Calculated properties

Compound  Space group  System  Method  Remark  Result  experiment
Be4AlHC2O  P6_3mc  -  HSE06  -  calculated VBM–CBM gap 2.4 eV  -
Cs2NpI2Br4  I4/mmm  -  r2SCAN+rVV10  -  Np–Br nearest-neighbor distance 2.75 Å; Np–I nearest-neighbor distance 2.99 Å; Cs–I nearest-neighbor distance 3.98 Å  -
Ca2ZrO4  Pbam  interstitial O (O_i)  r2SCAN with HSE06 band edges  further charges may be stable  E(+/0) - E_VBM 1.03 eV; E_CBM - E(+/0) 4.43 eV; E(0/−) - E_VBM 2.22 eV; E_CBM - E(0/−) 3.25 eV; E(−/2−) - E_VBM 2.26 eV; E_CBM - E(−/2−) 3.20 eV  -
Rb2Na3LiH6  C2  -  WC  doubtful: it includes the strain energy of another functional's geometry  mixing enthalpy with respect to Immm RbNa2H3 and Immm RbLi2H3 11.25 meV atom⁻¹  -
Ni in Al at 800 K  -  -  r2SCAN  -  GB segregation free energy -0.639 eV; segregation energy at the most favorable site -0.988 eV; volume change per solute atom -9.05 Å3  -
MgAuGa2  Cmcm  -  r2SCAN  -  bulk resistivity times mean free path along the axis where the product is largest 18.9 ×10⁻¹⁶ Ω m²  -
ordered Hg0.25Cd0.75S  Pmn2_1  -  r2SCAN+rVV10  -  mean Hg Bader volume 25.1 Å3; mean Cd Bader volume 20.5 Å3; mean S Bader volume 28.7 Å3  -
Ga2SeS  R3m  -0.5% uniaxial strain along [1-100]  r2SCAN+D3(BJ)  without LO-TO splitting  highest optical phonon frequency at Γ 350 cm-1  unstrained GaSe0.5S0.5 (alloy, layered hexagonal, P63/mmc): highest zone-centre phonon 340 cm⁻¹ (Raman spectroscopy)